Task: estimate the GGA-PBEsol result for magnesium metasilicate post-perovskite (+1% uniaxial strain along [010]).
Answer: softest optical mode frequency at q = 0 (negative if unstable) 199.2 cm^-1, direction-averaged optical dielectric constant 3.431 and n_avg (long-wavelength limit, mean over directions) 1.852
Experimentally, unstrained MgSiO3 (Pbca) has an electronic permittivity of 2.66 (along c, 60 K, polarised infrared reflectance). Experimentally, unstrained MgSiO3 (enstatite) has a refractive index of 1.66 (at 589 nm, single listed value).

Q: What does r2SCAN+rVV10 give for CdIn2Te4 in I-42m?
A: The E_form is -0.47 eV/atom.